Computed values

Sb₄S₃SeTe₂ (space group R3m, rhombohedral), sheared by +5.4% between the [112̄0] and [11̄00] axes by rVV10 => frequency of the lowest Γ-point optical mode (negative values denote imaginary frequencies) 16.27 cm⁻¹
Ti₄N₃O (space group Cmmm, orthorhombic) by DFT-HSE06 => mean density of states in a window of roughly ±0.2 eV centred on EF 0.277 states/eV per atom
WC-type molybdenum phosphide, sheared by +2.25% between the [112̄0] and [11̄00] axes by vdW-DF-C09 => calculated electronic band gap 0.00 eV; vs observed: unstrained MoP (P-6m2): band gap = 0 eV (a metal, no gap)
LaSc₅Zn₄ (space group P4/mmm, tetragonal), neutral point defect v_La, La-rich by DFT-r2SCAN => E_form 1.55 eV